Simulation summary

At the r2SCAN level, Cs2F6SbTl (R3, rhombohedral) shows a mean Bader basin volume (Cs) of 37.3 Å³, a mean Bader basin volume (Tl) of 30.8 Å³, a mean Bader basin volume (Sb) of 17.4 Å³ and a mean Bader basin volume (F) of 16.8 Å³.
At the HSE06 level, InS (Fm-3m) (at 1.5 GPa) shows a volume of 21.8 Å³ per atom. Measurements on InS (Pnnm) at ambient pressure find a volume of 23.29 Å³/atom (diffraction).
According to AM05, BaPd2Ga (Pmmn) has a density of states within about 0.2 eV of the Fermi level of 0.370 states/eV per atom.
At the r2SCAN level, Rh3Zn2Si (Cmmm) shows a calculated band gap of 0.00 eV.
According to r2SCAN, Al2O3 (C2/m, monoclinic) has a mean phonon frequency (Al) of 449 cm-1 and a mean phonon frequency (O) of 520 cm-1.
According to r²SCAN+rVV10 with HSE06 band edges, the V_Se defect in Ag2GeHgSe3Te (Cm, monoclinic) (2a site at x = 0.83, y = 0, z = 0.7, growth conditions giving the lowest defect formation energy) (remark: further charges may be stable) has a formation energy with Fermi level at valence band top (charge 0) of 0.80 eV.
At the r2SCAN level, YCuAg (P21/c) shows a states at the Fermi level per eV per atom of its element (Y 4d) of 1.15, a states at the Fermi level per eV per atom of its element (Cu 3d) of 0.10 and a states at the Fermi level per eV per atom of its element (Ag 4d) of 0.043.
According to r²SCAN+rVV10 shifted to the HSE06 gap, AuF11Pd2 (Ibam, orthorhombic) has a calculated onset above band gap of 0.02 eV, an onset of direct absorption at 10 per μm of 2.67 eV, a direct absorption at 589 nm of 0.00 per μm and an efficiency of an ideal solar cell 0.5 μm thick by direct absorption of 11.5 %.
At the r²SCAN+rVV10 level, BrCl2Cu2Rb (P2_1/m, monoclinic) shows a mean electron mass of 0.47 electron masses.
At the r2SCAN level, the V_Y-F_O associate in cubic O3Y2 shows a metastable transition level above valence band (0/-1) of 0.65 eV and a metastable transition level above valence band (-1/-2) of 0.70 eV.
At the r²SCAN+rVV10 level, a-SiBaAlBON (35.7 at.% Si, 2.6 at.% Ba, 2.1 at.% Al, 2.1 at.% B, 11.5 at.% O and 46 at.% N) (remark: a learned potential made the glass) shows a harmonic heat capacity (500 K) of 0.859 J/(g K) and a harmonic heat capacity (600 K) of 0.920 J/(g K).
At the r2SCAN level, Co2CuNi4 (R-3m, rhombohedral) shows a plasma frequency of 6.91 eV, a rms Fermi velocity of 4.66 ×10⁵ m/s, a resistivity times mean free path of 5.95 ×10⁻¹⁶ Ω m², a lowest plasma frequency of 5.54 eV, a highest plasma frequency of 7.51 eV and a resistivity times mean free path along best axis of 4.68 ×10⁻¹⁶ Ω m².
At the r²SCAN+rVV10 level, ordered Ta2Se0.5S0.5 (P4mm, tetragonal) shows a shear modulus of 59.8 GPa, a Young's modulus of 148 GPa, a Poisson ratio of 0.23, a density of 12.9 g/cm³, a hydrostatic bulk modulus of 68.9 GPa and a universal anisotropy index of 2.2.
According to r²SCAN+U, K2MgNp3O12 (P-1, triclinic) has a mean Bader basin volume (K) of 22.6 Å³, a mean Bader basin volume (Mg) of 4.6 Å³, a mean Bader basin volume (Np) of 13.8 Å³ and a mean Bader basin volume (O) of 16.7 Å³.
At the r2SCAN level, CaAu2ZnGa2 (P-3m1) shows a reflectance (450 nm) of 57 %, a reflectance (550 nm) of 68 %, a reflectance (633 nm) of 66 % and a reflectance (650 nm) of 66 %.
At the HSE06 level, BaF5Ga (P2_12_12_1, orthorhombic) shows a calculated band gap of 8.54 eV.
According to r²SCAN+rVV10, paratellurite (O2Te) has a calculated least direct gap of 3.51 eV. Measurements on it find a smallest direct gap of 3.79 eV (alpha-O2Te (paratellurite), powder, diffuse reflectance spectroscopy).
According to r2SCAN, CuO10U3 (P-1, triclinic) (temperature: 300 K) has a lattice thermal conductivity of 4.2 W/(m K), an isotopically pure lattice thermal conductivity of 4.2 W/(m K), a lattice thermal conductivity in 100 nm grains of 3.1 W/(m K), a lattice thermal diffusivity of 1.9 mm²/s, an isochoric heat capacity of 2.27 MJ/(m³ K) and a heat capacity weighted anharmonic linewidth percent of frequency of 2.5.
At the GFN1-xTB (tight binding) level, C6Si5Sn (C222, orthorhombic) (remark: without LO-TO splitting) shows a top optical phonon of 782 cm⁻¹.
According to r2SCAN, MgZr3NiIr2Al2 (Amm2) has a mean Bader charge (Mg) of 1.51 e, a mean Bader charge (Zr) of 1.58 e, a mean Bader charge (Ni) of -2.97 e, a mean Bader charge (Ir) of -2.93 e and a mean Bader charge (Al) of 1.29 e.
At the MACE-MPA-0 (machine-learned potential) level, FePtSi2 (P4/mmm, tetragonal) shows a volume of 12.9 Å³ per atom.
At the r²SCAN + SOC level, electron carriers in ordered Cd0.5Zn0.5Te (Cm, monoclinic) shows a highest power factor over relaxation time (300 K) of 1.2 ×10¹⁰ W/(m K² s), a highest power factor over relaxation time (600 K) of 3.3 ×10¹⁰ W/(m K² s) and a highest power factor over relaxation time (900 K) of 8.5 ×10¹⁰ W/(m K² s).
According to r²SCAN+rVV10, BC4LiN4 (P-43m, cubic) has a bulk modulus of 32 GPa.
At the r²SCAN+rVV10 level, Al2Br8Hg (C2/m, monoclinic) shows a hole mass (along b) of 1.8 m_e, a hole mass (at 24° from the normal to the ab plane) of 4.5 m_e and a hole mass (along [10−1]) of 5.6 m_e.
At the r2SCAN level, Ag4Ge2MnS7 (Cc, monoclinic) shows an energy above hull of 1 meV/atom, a cohesive energy of 3.51 eV/atom and a density of 4.59 g/cm³.
According to HSE06, Cs2I5Sb (I4mm, tetragonal) has a calculated least direct gap of 2.90 eV, a calculated band gap with spin-orbit coupling of 2.46 eV and a calculated least direct gap with spin-orbit coupling of 2.68 eV.
According to a dielectric-dependent hybrid + SOC, the β-Ga1.25Al0.75O3/β-Ga1.5Al0.5O3 heterojunction, pseudomorphic on β-Ga1.5Al0.5O3(−201) (remark: this method failed a lab check: barrier for holes) has a hole barrier from the first layer into the second of -0.089 eV.
At the HSE06 level, Ni2PdRu (P4/mmm, tetragonal) (remark: doubtful: a missing or small moment may come from starting with too little spin, or none) shows a lowest optical phonon at the zone centre (negative if imaginary) of 154.9 cm⁻¹.
At the r2SCAN level, CrSbSe (P2_1/c, monoclinic) shows a field gradient Vzz (Cr) of 0.77 ×10²¹ V/m², a field gradient's asymmetry (Cr) of 0.50, a quadrupole coupling size (Cr) of 2.80 MHz, a highest NQR line (Cr) of 1.46 MHz, a field gradient Vzz (Sb) of 53.9 ×10²¹ V/m² and a field gradient's asymmetry (Sb) of 0.15.
According to r2SCAN, a neutral Cr vacancy in Cr3PdN (P-4m2) (site 2g at 0 0.5 0.47, Cr-rich) has a unrelaxed formation energy of 2.04 eV and a change of net moment of 2.6 μB.
At the r2SCAN level, B4Be3Li6O12 (P-1, triclinic) shows a shear modulus of 56.1 GPa, a Young's modulus of 142 GPa, a Poisson ratio of 0.27, a density of 2.37 g/cm³, a hydrostatic bulk modulus of 91.4 GPa and a universal anisotropy index of 1.7.
According to r²SCAN+rVV10, F3N2Pd2 (C2/m, monoclinic) has a field gradient Vzz (N) of -5.56 ×10²¹ V/m², a field gradient's asymmetry (N) of 0.12, a quadrupole coupling size (N) of 2.75 MHz and a highest NQR line (N) of 2.14 MHz.